Measurements on Rb3Bi (BiF3 type, Fm-3m, Z = 4, phase stable above 503 K) yield a cell volume of 724 Å³.
Measurements on SiO2 (α-cristobalite, P41212, Z = 4) yield a cell volume of 171 Å³.
By experiment, one obtains for BaY2CuO5 (Pnma, 36 atoms per cell, diffraction) a cell volume of 492 Å³.
By experiment, one obtains for Mg2TiO4 (qandilite, Fd-3m, Z = 8, powder, 923 K, high-temperature XRD) a cell volume of 613 Å³.